Simulation summary

formula & symmetry & functional & result & experimental value \\
\hline
crednerite (CuMnO$_{2}$) & - & DFT (LDA) & isotropic shear modulus 72.8 GPa; isotropic Young's modulus 196 GPa; isotropic Poisson's ratio 0.347; elastic constant C11 279 GPa; elastic constant C12 111 GPa; elastic constant C13 177 GPa & - \\
Ti$_{2}$GaN MAX phase & - & PBE0 & isotropic shear modulus 130 GPa; isotropic Young's modulus 316 GPa; isotropic Poisson's ratio 0.211; elastic constant C11 360 GPa; elastic constant C12 88.8 GPa; elastic constant C13 104 GPa & - \\
NaCl-type YSb & - & r2SCAN+D3 & isotropic shear modulus 41.6 GPa; isotropic Young's modulus 103 GPa; isotropic Poisson's ratio 0.240; elastic constant C11 162 GPa; elastic constant C12 18.2 GPa; elastic constant C13 18.2 GPa & - \\
palmierite-type Sr$_{3}$(PO$_{4}$)$_{2}$ & - & MS2 & isotropic shear modulus 49.1 GPa; isotropic Young's modulus 126 GPa; isotropic Poisson's ratio 0.280; elastic constant C11 158 GPa; elastic constant C12 64.9 GPa; elastic constant C13 53.9 GPa & - \\
DyVO$_{4}$ (dysprosium vanadium oxide) & I4$_{1}$/amd, No. 141 & RPBE & isotropic shear modulus 47.0 GPa; isotropic Young's modulus 124 GPa; isotropic Poisson's ratio 0.320; elastic constant C11 201 GPa; elastic constant C12 38.0 GPa; elastic constant C13 76.5 GPa & C11 = 242 GPa, C12 = 50 GPa \\
CsCl-type FeAl & - & RPBE & isotropic shear modulus 93.8 GPa; isotropic Young's modulus 228 GPa; isotropic Poisson's ratio 0.214 & Young's modulus = 261 GPa (B2) \\
LiCaAlF$_{6}$ (LiCAF) & - & BLYP & isotropic shear modulus 35.0 GPa; isotropic Young's modulus 88.8 GPa; isotropic Poisson's ratio 0.268; elastic constant C11 109 GPa; elastic constant C12 38.5 GPa; elastic constant C13 45.0 GPa & Young's modulus = 96 GPa (trigonal, 300 K) \\
diopside (CaMgSi$_{2}$O$_{6}$) & C2/c, No. 15 & DFT-PBE & isotropic shear modulus 62.7 GPa; isotropic Young's modulus 155 GPa; isotropic Poisson's ratio 0.236; elastic constant C11 183 GPa; elastic constant C12 62.0 GPa; elastic constant C13 50.1 GPa & shear modulus = 72.7 GPa (Brillouin scattering), Young's modulus = 160.3 GPa (diopside, isotropic mean value for mineral), Poisson's ratio = 0.26 (diopside, polycrystal, quasi-isotropic average) \\
fluorite-type SrCl$_{2}$ & Fm-3m, No. 225 & optB88-vdW & isotropic shear modulus 14.3 GPa; isotropic Young's modulus 38.3 GPa; isotropic Poisson's ratio 0.334; elastic constant C11 74.2 GPa; elastic constant C12 20.7 GPa; elastic constant C13 20.7 GPa & shear modulus = 14.34 GPa (fluorite, 300 K, Hill average of single-crystal constants, pulse ultrasonic elastic constants), Poisson's ratio = 0.292, C11 = 68 GPa (fluorite, single crystal, 300 K, ultrasonic), C12 = 16 GPa (fluorite, single crystal, 300 K, ultrasonic) \\
alpha-AlO(OH) & - & r2SCAN+D4 & isotropic shear modulus 125 GPa; isotropic Young's modulus 297 GPa; isotropic Poisson's ratio 0.191; elastic constant C11 355 GPa; elastic constant C12 95.8 GPa; elastic constant C13 75.6 GPa & shear modulus = 117.2 GPa (by Brillouin spectroscopy, on a single crystal) \\
Ca$_{4}$GdO(BO$_{3}$)$_{3}$ & Cm, No. 8 & revPBE & isotropic shear modulus 40.6 GPa; isotropic Young's modulus 106 GPa; isotropic Poisson's ratio 0.301; elastic constant C11 149 GPa; elastic constant C12 55.0 GPa; elastic constant C13 64.2 GPa & - \\
NaCl-type YbS & - & RPBE & isotropic shear modulus 44.8 GPa; isotropic Young's modulus 105 GPa; isotropic Poisson's ratio 0.168; elastic constant C11 135 GPa; elastic constant C12 11.3 GPa; elastic constant C13 11.3 GPa & - \\
half-Heusler ZrNiSn & F-43m, No. 216 & vdW-DF-cx & isotropic shear modulus 78.1 GPa; isotropic Young's modulus 196 GPa; isotropic Poisson's ratio 0.255; elastic constant C11 255 GPa; elastic constant C12 72.3 GPa; elastic constant C13 72.3 GPa & shear modulus = 85 GPa (half-Heusler, isotropic polycrystal, printed as c44, RUS), Young's modulus = 187.7 GPa (half-Heusler, polycrystal, RUS), Poisson's ratio = 0.249 (half-Heusler, polycrystal, RUS) \\
rock-salt BaS & Fm-3m & revPBE+D3 & isotropic shear modulus 24.8 GPa; isotropic Young's modulus 62.4 GPa; isotropic Poisson's ratio 0.260; elastic constant C11 101 GPa; elastic constant C12 14.3 GPa; elastic constant C13 14.3 GPa & - \\
AlB2-type TiB2 & P6/mmm & PBE0 & isotropic shear modulus 280 GPa; isotropic Young's modulus 627 GPa; isotropic Poisson's ratio 0.121; elastic constant C11 704 GPa; elastic constant C12 79.5 GPa; elastic constant C13 110 GPa & shear modulus = 264.3 GPa, Young's modulus = 570 GPa (ceramic, commercial tile, manufacturer's static value), Poisson's ratio = 0.11 (ceramic, hot pressed), C11 = 671 GPa (hexagonal), C12 = 48.98 GPa (single crystal, 300 K), C13 = 99 GPa (hexagonal) \\
tetragonal AgGaS$_{2}$ & - & PBE+D3 & isotropic shear modulus 18.8 GPa; isotropic Young's modulus 51.5 GPa; isotropic Poisson's ratio 0.373; elastic constant C11 88.1 GPa; elastic constant C12 61.0 GPa; elastic constant C13 59.3 GPa & shear modulus = 19 GPa, Young's modulus = 52 GPa, Poisson's ratio = 0.37, C11 = 87.9 GPa (tetragonal, single crystal, 298 K), C12 = 58.4 GPa (tetragonal, single crystal, 298 K), C13 = 59.2 GPa (tetragonal, single crystal, 298 K) \\